DFT results

[r2SCAN+U] Na₃CeBr₆ (C2): magnetization = 0.036 T
[r2SCAN+U] CoV2O6·4H2O (C2/c): magnetization = 0.16 T
[r2SCAN+U] Cs2Cu3ZrF12 (R-3m): magnetization = 0.039 T
[r2SCAN+U] Ba₃Fe₂SnO₉ (P3̄m1): magnetization = 0.48 T, degree of spin polarisation at the Fermi energy = 18 %
[r²SCAN] CrAsS (Pca2₁): magnetization = 0.66 T
[r2SCAN+rVV10] Sr₄As (Pm3̄m): magnetization = 0.057 T, degree of spin polarisation at the Fermi energy = -67 %
[r²SCAN] Ti₄WCo₅ (P4/mmm): magnetization = 0.54 T, degree of spin polarisation at the Fermi energy = 58 %
[r2SCAN+U] natrochalcite-type NaNi₂H₃S₂O₁₀: magnetization = 0.26 T
[r2SCAN+U] La₃FeO₇ (Cmcm): magnetization = 0.24 T, degree of spin polarisation at the Fermi energy = 6 %
[r2SCAN+rVV10] C18H12FeN5O3 (P21): magnetization = 0.031 T
[r²SCAN] MgMn₄S₈ (R3̄m): magnetization = 0.19 T, degree of spin polarisation at the Fermi energy = -2 %
[r²SCAN] HfNi₅Pt₆ (Cmmm): magnetization = 0.36 T, degree of spin polarisation at the Fermi energy = -62 %
[r²SCAN] double perovskite Ba₂MgOsO₆: magnetization = 0.18 T, degree of spin polarisation at the Fermi energy = 100 %
[r2SCAN+U] BiMnRuO6 (P42nm): magnetization = 0.21 T, degree of spin polarisation at the Fermi energy = 38 %
[r²SCAN] ScTiCo₄ (F4̄3m): magnetization = 0.58 T, degree of spin polarisation at the Fermi energy = -20 %
[r²SCAN] ZrMnFe (Pm): magnetization = 0.52 T, degree of spin polarisation at the Fermi energy = 13 %
[r2SCAN+U] CsMn4O8 (C2/m): magnetization = 0.28 T
[r2SCAN+rVV10] CsAg₄Cl₇ (Immm): magnetization = 0.031 T, degree of spin polarisation at the Fermi energy = -17 %
[r²SCAN] Pd₃Zn (I4/mmm): magnetization = 0.054 T, degree of spin polarisation at the Fermi energy = -25 %
[r2SCAN+rVV10] C8H8CuN2O6 (P21/c): magnetization = 0.048 T
[r²SCAN] Ce₆CrSi₂S₁₄ (P1): magnetization = 0.22 T
[r²SCAN] GdRhPt (Imma): magnetization = 1.53 T, degree of spin polarisation at the Fermi energy = 16 %
[r2SCAN+rVV10] Cs₂NbIBr₅ (I4mm): magnetization = 0.036 T
[r²SCAN] Ni4Rh (I4/m): magnetization = 0.82 T, degree of spin polarisation at the Fermi energy = -75 %
[r²SCAN] WFe₄Ir (F4̄3m): magnetization = 1.42 T, degree of spin polarisation at the Fermi energy = -17 %
[r²SCAN] Sr5Zn2Ga (I4/mcm): magnetization = 0.014 T, degree of spin polarisation at the Fermi energy = 33 %
[r²SCAN] YCo9Si4 (I4/mcm): magnetization = 0.69 T, degree of spin polarisation at the Fermi energy = 58 %; vs observed: net moment = 0.114 μB/atom (roughly, at 2 K, from an Arrott plot of magnetisation, on a polycrystal)
[r2SCAN+rVV10] NpBr4F (I4/m): magnetization = 0.12 T
[r2SCAN+rVV10] BaSr₂Zn₂Ga₂ (R3̄m): magnetization = 0.036 T, degree of spin polarisation at the Fermi energy = 49 %
[r²SCAN] NiIr5Ga4 (P4/mmm): magnetization = 0.14 T, degree of spin polarisation at the Fermi energy = -41 %
[r²SCAN] ScCoAsH (P4/nmm): magnetization = 0.17 T, degree of spin polarisation at the Fermi energy = 31 %
[r²SCAN] Gd₃WO₆Cl₃ (P6₃/m): magnetization = 1.28 T